When tetragonal CrTiSbO6 in P42nm is calculated with r²SCAN, the max. atomic moment is 2.40 μ_B, the net magnetization is 0.00 T and the energy advantage of parallel spin alignment over the best alternative arrangement is -5 meV per magnetic atom.

When triclinic AgYW2O8 in P-1 is calculated with r²SCAN, the crystal density is 7.45 g/cm^3, the ΔE vs. competing phases is 51 meV/atom and the E_coh per atom is 6.23 eV per atom.

When orthorhombic Tl2InBr3 in Cmcm is calculated with r2SCAN+rVV10, the shear modulus is 9 GPa and the Young's modulus is 23 GPa.

We ran MACE-MPA-0 (machine-learned potential) on rock salt titanium(IV) carbide (sheared by +1.12% between the [110] and [001] axes) and found that its lowest optical phonon frequency at Γ (imaginary shown as negative) is 460.2 cm^-1.

We ran DFT-LDA on calcite calcium carbonate in R-3c and found that its atomic volume is 11.6 Å³ per atom. In experiments on it, the volume is 12.27 Å³/atom (diffraction).

When Rb2Tl8S5 in I422 is calculated with r2SCAN+rVV10, the ΔE vs. competing phases is 25 meV/atom.

We ran r2SCAN+D4 on InAlP2 in P3m1 and found that its atomic volume is 22.8 Å³ per atom.

We ran r²SCAN on tetragonal Zr2Rh(101) in I4/mcm (thickness t = 10.5 Å) and found that its E_surf is 1.83 J/m².

When Ti2Sn in P21/m is calculated with r²SCAN, the E_form is -0.34 eV per atom.

We ran GGA-PBEsol on trigonal Ag2CuAl in P3m1 and found that its lowest optical phonon frequency at Γ (imaginary shown as negative) is 60.24 cm^-1, its phonon-limited basal-plane resistivity at 300 K is 6.581 μΩ·cm, its phonon-limited resistivity along the c axis at 300 K is 6.669 μΩ·cm, its electron-phonon coupling constant λ is 0.289 and its electron mean free path at 300 K is 16.98 nm.

When VTcI6 in P21/m is calculated with r2SCAN+rVV10, the E_form is -0.49 eV per atom.

We ran r²SCAN on tetragonal NbMo2O6 in P42/mnm and found that its E_form is -2.30 eV per atom.